Formula	Symmetry	Theory	Result	experiment
T1-phase NaNbO3	Cmcm	hybrid DFT (HSE06)	theoretical least direct gap 3.15 eV; theoretical band gap with spin-orbit coupling 3.12 eV	NaNbO3 (Pbcm): smallest direct gap 4.45 eV (295 K, spectroscopic ellipsometry), band gap 3.4 eV (photoconductivity)
monoclinic PtLi$_{4}$GeO$_{6}$	#5	hybrid DFT (HSE06)	theoretical least direct gap 4.48 eV; theoretical band gap with spin-orbit coupling 4.34 eV; theoretical least direct gap with spin-orbit coupling 4.45 eV	-
monoclinic Al$_{2}$Ca$_{3}$P$_{4}$	#15	hybrid DFT (HSE06)	theoretical least direct gap 1.93 eV; theoretical band gap with spin-orbit coupling 1.93 eV	-
trigonal ordered Cs$_{0.5}$K$_{0.5}$BBr$_{4}$	#147	hybrid DFT (HSE06)	theoretical least direct gap 6.06 eV; theoretical band gap with spin-orbit coupling 5.92 eV; theoretical least direct gap with spin-orbit coupling 5.92 eV	-
monoclinic Np$_{2}$UK$_{2}$S$_{6}$	#12	hybrid DFT (HSE06)	theoretical least direct gap 2.16 eV	-
cubic ordered Ga$_{0.25}$Al$_{0.75}$N	#215	GW (G₀W₀@r2SCAN)	theoretical least direct gap 5.31 eV; quasiparticle weight at valence top 0.79; quasiparticle weight at conduction bottom 0.84; theoretical band gap with spin-orbit coupling 5.29 eV; theoretical least direct gap with spin-orbit coupling 5.29 eV	Ga0.25Al0.75N (alloy, wurtzite, P63mc): band gap 5.25 eV (film, 300 K, deep-UV photoluminescence)
rhombohedral Ce$_{3}$NaRb$_{3}$Se$_{8}$	#166	hybrid DFT (HSE06)	theoretical least direct gap 1.62 eV; theoretical band gap with spin-orbit coupling 1.47 eV; theoretical least direct gap with spin-orbit coupling 1.51 eV	-
orthorhombic CuNa$_{3}$O$_{2}$	#72	hybrid DFT (HSE06)	theoretical least direct gap 2.70 eV; theoretical band gap with spin-orbit coupling 2.52 eV	-
trigonal GaCsSbH	#156	hybrid DFT (HSE06)	theoretical least direct gap 1.35 eV; theoretical band gap with spin-orbit coupling 1.14 eV; theoretical least direct gap with spin-orbit coupling 1.14 eV	-
Mg2In3CrS8	R-3m	hybrid DFT (HSE06)	theoretical least direct gap 2.60 eV; theoretical band gap with spin-orbit coupling 2.58 eV	-
triclinic Mg$_{3}$Fe$_{3}$P$_{4}$O$_{16}$	#1	r2SCAN+U	theoretical least direct gap 3.32 eV	-
zincblende AlAs	-	hybrid DFT (HSE06)	theoretical least direct gap 2.85 eV; theoretical band gap with spin-orbit coupling 1.99 eV; density 3.69 g/cm³; energy above competing phases -615 meV/atom	smallest direct gap 3.14 eV (zincblende, 300 K, transmission), band gap 2.16 eV (approximate), density 3.76 g/cm³ (zincblende)